Calculated properties

Calculations on LaPdP(112̄0) surface (space group P6₃/mmc) (thickness t = 6.3 Å) with PBEsol yield a computed band gap of 0.00 eV.
With HSE06, we obtain for EuAuGe (space group P6̄m2) a volume of 23.3 Å³/atom. In the lab, EuAuGe (Imm2) shows a volume of 22.27 Å³/atom (diffraction).
Calculations on GaSnF5 (space group Immm) with r2SCAN (remark: has imaginary modes) yield a most imaginary phonon frequency of -127 cm-1, a highest phonon frequency of 623 cm-1 and a highest longitudinal phonon frequency at gamma of 623 cm-1.
Calculations on Si vacancy in Ag6SiO4(SeO4) (space group I41/amd) (in equilibrium with the phases into which the crystal would decompose) with r²SCAN with HSE06 band edges yield a formation energy with Fermi level at valence band top (charge +1) of 4.57 eV, a formation energy with Fermi level at valence band top (charge 0) of 3.78 eV and a formation energy with Fermi level at valence band top (charge -1) of 5.09 eV.
With r2SCAN, we obtain for CrGa₂Sb₂ (space group Ibam) a shear modulus of 57.2 GPa, a Young's modulus of 137 GPa, a Poisson ratio of 0.20, a density of 6.96 g/cm³, a hydrostatic bulk modulus of 76.5 GPa and a universal anisotropy index of 0.25.
Calculations on BaAu₂P₄ (space group I4/mmm) with PBEsol yield a phonon-limited resistivity at 300 K of 181.3 μΩ cm.
Calculations on SrPdIn₂Sn (space group I4mm) with r2SCAN yield a mean interband ε2 from 800 to 2500 nm of 15.
With PET-MAD-S 1.6 (machine-learned potential), we obtain for La₃Cu (space group Pnma) ((001) plane strained biaxially by +1.5%) an energy relative to the unstrained cell of 1.943 meV/atom and a mean in-plane stress, positive in tension of 0.692 GPa.